Values from experiment

Measurements on NaEuAsS4 (Ama2, 28 atoms per cell, 100 K, diffraction) yield a volume of the conventional unit cell of 673.7 Å³.